Simulation summary

BaSF (No. 12); WC; volume 22.1 Å³/atom; vs observed: volume = 22.68 Å³/atom (293 K, diffraction)
C2H6O6Zn (No. 14); r²SCAN+rVV10 shifted to the HSE06 gap; refractive index at long wavelengths 1.55; electronic permittivity 2.40; refractive index at 589 nm 1.56; birefringence at long wavelengths 0.074; birefringence at 589 nm 0.079; Abbe number 65
HgCdO2 (No. 12); GW (G0W0 from r²SCAN); calculated least direct gap 2.03 eV; quasiparticle weight at valence top 0.74; quasiparticle weight at conduction bottom 0.81; calculated band gap with spin-orbit coupling 2.05 eV; calculated least direct gap with spin-orbit coupling 2.08 eV
Zr4TiTe8 (No. 166); r²SCAN+rVV10; states at the Fermi level 0.45 per eV per atom
InAl3N2As2 (P3m1), on the lattice of GaAl3N2As2; DFT-HSE06 (remark: without LO-TO splitting); highest zone-center phonon frequency 772 cm-1
Ba6Zn6ZrS14 (I4/mcm), at 300 K; r²SCAN+rVV10; cubic forces at classical thermal displacements percent of harmonic 20; four phonon percent of heat carrying phonons scattering 12; tunnelling percent of conductivity 24
cubic SrO(100) deposited on rock-salt KF(100); r²SCAN+rVV10 with HSE06 band edges; valence offset (film less substrate) 3.48 eV; conduction offset (film less substrate) -0.146 eV
NaTcO4 (sodium pertechnetate) (No. 14); r²SCAN+rVV10; bulk modulus 21 GPa
Sn2Se3S (Fmm2); BEEF-vdW; lowest optical phonon at the zone centre (negative if imaginary) -63.23 cm⁻¹
chalcopyrite MgGeAs2(110) deposited on tetragonal AgGaSe2(110), coincidence cell 3; DFT-HSE06 (remark: this method missed its lab check); valence offset (film less substrate) 0.38 eV; conduction offset (film less substrate) 0.51 eV
La2AgZn (No. 225); DFT-r2SCAN; bulk modulus 52 GPa
AcVO4 (No. 88); DFT-r2SCAN; volume 14.4 Å³/atom
Mg7Ag5In (Imm2); DFT-r2SCAN; mean Bader charge (Mg) 1.38 e; mean Bader charge (Ag) -1.71 e; mean Bader charge (In) -1.09 e
Mg4Rh (No. 87); DFT-r2SCAN; width of hyperbolic range 0.00 eV; mean interband ε2 from 800 to 2500 nm 35
V2PdAuS4 (No. 164); DFT-PBEsol; volume 15.8 Å³/atom
SrMg2Al2N4 (No. 8); DFT-r2SCAN; elastic constant (C44) 87.2 GPa; elastic constant (C55) 113 GPa; elastic constant (C66) 91.6 GPa; elastic constant (C15) 0.7 GPa; elastic constant (C25) -1.8 GPa; elastic constant (C35) 0.4 GPa